Calculated properties

LDA run on hcp lithium metal finished: polycrystalline longitudinal sound velocity = 6.536 km/s, transverse acoustic velocity vT in polycrystalline form = 3.549 km/s, elastic Debye temperature θD = 442.9 K; vs experiment: Debye temperature 355 K (hcp, calorimetric, low-temperature limit); Li (Im-3m): longitudinal speed of sound 6030 m/s; Li (cubic, Im-3m): transverse speed of sound 2.706 km/s (0 K)
MACE-MPA-0 (machine-learned potential) run on cubic La2CaO4 in Fd-3m finished: polycrystalline longitudinal sound velocity = 5.342 km/s, transverse acoustic velocity vT in polycrystalline form = 2.853 km/s, elastic Debye temperature θD = 356.0 K
GGA-PBEsol run on monoclinic ordered WGe0.5Si1.5 in Cm finished: polycrystalline longitudinal sound velocity = 6.685 km/s, transverse acoustic velocity vT in polycrystalline form = 4.216 km/s, elastic Debye temperature θD = 576.7 K
GGA-PBEsol run on monoclinic NiPd2CoFe3Mn in C2/m finished: polycrystalline longitudinal sound velocity = 5.328 km/s, transverse acoustic velocity vT in polycrystalline form = 2.815 km/s, elastic Debye temperature θD = 407.0 K
PET-OMat-S (machine-learned potential) run on cubic Ru3Ta in Pm-3m, at the lattice parameters of VRu3 finished: polycrystalline longitudinal sound velocity = 6.231 km/s, transverse acoustic velocity vT in polycrystalline form = 3.193 km/s, elastic Debye temperature θD = 444.9 K
MACE-MPA-0 (machine-learned potential) run on cubic PbCo2Mn in Fm-3m finished: polycrystalline longitudinal sound velocity = 4.669 km/s, transverse acoustic velocity vT in polycrystalline form = 2.388 km/s, elastic Debye temperature θD = 326.6 K
GGA-PBEsol run on tetragonal VRbSe2 in I-4m2 finished: polycrystalline longitudinal sound velocity = 3.427 km/s, transverse acoustic velocity vT in polycrystalline form = 1.842 km/s, elastic Debye temperature θD = 203.2 K
r²SCAN run on tetragonal CoSc2Mg in P4/mmm finished: polycrystalline longitudinal sound velocity = 5.844 km/s, transverse acoustic velocity vT in polycrystalline form = 3.498 km/s, elastic Debye temperature θD = 425.8 K
PET-MAD-S 1.6 (machine-learned potential) run on cubic GaWBa2O6 in Fm-3m finished: polycrystalline longitudinal sound velocity = 5.940 km/s, transverse acoustic velocity vT in polycrystalline form = 3.429 km/s, elastic Debye temperature θD = 483.3 K
MACE-MPA-0 (machine-learned potential) run on cubic ZrSr6O8 in Fm-3m finished: polycrystalline longitudinal sound velocity = 5.666 km/s, transverse acoustic velocity vT in polycrystalline form = 3.360 km/s, elastic Debye temperature θD = 424.2 K
GGA-PBEsol run on monoclinic Ga3AlPAsSb2 in Pm finished: polycrystalline longitudinal sound velocity = 4.731 km/s, transverse acoustic velocity vT in polycrystalline form = 2.695 km/s, elastic Debye temperature θD = 305.5 K
HSE06 run on MgTaPt6 in Cmmm finished: polycrystalline longitudinal sound velocity = 4.453 km/s, transverse acoustic velocity vT in polycrystalline form = 2.267 km/s, elastic Debye temperature θD = 303.9 K
r²SCAN run on L12 trititanium aluminide finished: polycrystalline longitudinal sound velocity = 7.087 km/s, transverse acoustic velocity vT in polycrystalline form = 4.123 km/s, elastic Debye temperature θD = 534.9 K; vs experiment: Ti3Al (P63/mmc): Debye temperature 495 K (polycrystal, calorimetric, specific heat)
SevenNet-l3i5+D3(BJ) (machine-learned potential) run on CaIn2O4 in Fd-3m finished: polycrystalline longitudinal sound velocity = 5.547 km/s, transverse acoustic velocity vT in polycrystalline form = 2.541 km/s, elastic Debye temperature θD = 349.6 K
PET-OMAD-S (machine-learned potential) run on GaSi2GeC3N in Pm finished: polycrystalline longitudinal sound velocity = 9.142 km/s, transverse acoustic velocity vT in polycrystalline form = 5.597 km/s, elastic Debye temperature θD = 829.3 K
GGA-PBEsol run on monoclinic Co2NbTa3Si4 in C2 (remark: doubtful: it relaxed to a cell whose proportions differ from the given one's by over 8%) finished: polycrystalline longitudinal sound velocity = 6.353 km/s, transverse acoustic velocity vT in polycrystalline form = 3.671 km/s, elastic Debye temperature θD = 506.3 K
GGA-PBEsol run on Fe5S4 in I4/m finished: polycrystalline longitudinal sound velocity = 6.411 km/s, transverse acoustic velocity vT in polycrystalline form = 3.457 km/s, elastic Debye temperature θD = 502.1 K